Task: estimate the r2SCAN meta-GGA result for monoclinic Hf2ZrTiN4 (space group No. 12) (-1.5% biaxial strain parallel to (100)).
Answer: cell length a 10.61 Å, b lattice parameter 3.122 Å, lattice constant c 5.409 Å, calculated density 10.38 g/cm3, mean nearest-neighbour (NN) spacing 2.196 Å and shortest center-to-vertex distance in the Ti coordination polyhedron 2.212 Å

Task: estimate the r2SCAN meta-GGA result for orthorhombic Ca8Pd5AuZn2 (space group No. 42) (Fmm2 ordered phase, 33% dissimilar pairs).
Answer: cell length a 8.141 Å, b lattice parameter 8.772 Å, lattice constant c 21.80 Å, calculated density 5.037 g/cm3 and mean nearest-neighbour (NN) spacing 2.847 Å

Q: What does r2SCAN meta-GGA give for In2Al4N3P3 (space group Cm)?
A: The cell length a is 18.59 Å, the b lattice parameter is 3.521 Å, the lattice constant c is 6.072 Å and the ∠(a, c) of the conventional cell is 90.21 °.

Experimentally, unstrained Mn3Si (Fm-3m) has a = 5.715 Å (diffraction). Experimentally, unstrained Mn3Si (low temperature form, Fm-3m) has a density of 6.71 g/cm³ (pycnometry).
Task: estimate the DFT (PBEsol) result for D03 Mn3Si (uniaxially strained by +0.5% along [111]) (remark: doubtful).
Answer: cell length a 5.571 Å, calculated density 7.412 g/cm3, mean nearest-neighbour (NN) spacing 2.409 Å, shortest center-to-vertex distance in the Mn coordination polyhedron 2.409 Å, largest Mn–ligand distance in the first coordination shell 2.422 Å and average transverse strain -0.116 %

Experiment gives Sb2Te3 (R-3m) a = 4.252 Å (trigonal).
Task: estimate the HSE06 hybrid DFT result for rhombohedral Sb2Te3 (space group R-3m).
Answer: cell length a 4.270 Å and lattice constant c 32.392 Å

Task: estimate the HSE06+D3 result for Ta2Se5 (space group Pmmn) (-3% biaxial strain in the (001) plane).
Answer: cell length a 4.587 Å, b lattice parameter 14.68 Å, lattice constant c 6.660 Å, calculated density 5.603 g/cm3, mean nearest-neighbour (NN) spacing 2.368 Å and shortest center-to-vertex distance in the Ta coordination polyhedron 2.248 Å

Q: What does r2SCAN meta-GGA give for orthorhombic Ca2MgCu4Si3 (space group No. 21)?
A: The cell length a is 5.804 Å, the b lattice parameter is 5.815 Å and the lattice constant c is 9.968 Å.

Task: estimate the r2SCAN meta-GGA result for hexagonal Mg4IrPtAl2 (space group No. 187).
Answer: cell length a 4.322 Å, lattice constant c 8.666 Å, calculated density 6.377 g/cm3, mean nearest-neighbour (NN) spacing 2.673 Å, shortest center-to-vertex distance in the Pt coordination polyhedron 2.496 Å and largest Pt–ligand distance in the first coordination shell 2.496 Å

Task: estimate the r2SCAN meta-GGA result for orthorhombic MgGe2O5 (space group No. 63).
Answer: cell length a 3.602 Å, b lattice parameter 9.674 Å, lattice constant c 9.706 Å, calculated density 4.900 g/cm3, mean nearest-neighbour (NN) spacing 1.858 Å and average distance from Ge to its 6 nearest neighbors 1.919 Å

When FeB (Pnma) is measured, a = 5.501, b = 2.948, c = 4.06 Å (powder X-ray diffraction, on the paper's own axes).
Task: estimate the BLYP result for β-FeB (space group Pnma).
Answer: cell length a 5.543 Å, b lattice parameter 2.959 Å and lattice constant c 4.027 Å

When SrGa2H2 (P-3m1) is measured, a = 4.393, c = 4.699 Å (diffraction).
Q: What does DFT (PBEsol) give for trigonal SrGa2H2 (space group No. 164)?
A: The cell length a is 4.352 Å, the lattice constant c is 4.576 Å, the calculated density is 5.068 g/cm3 and the mean nearest-neighbour (NN) spacing is 1.865 Å.

Q: What does DFT (PBEsol) give for cubic FeIr7 (space group No. 225) (remark: not the ground state)?
A: The cell length a is 7.612 Å, the calculated density is 21.10 g/cm3 and the mean nearest-neighbour (NN) spacing is 2.691 Å.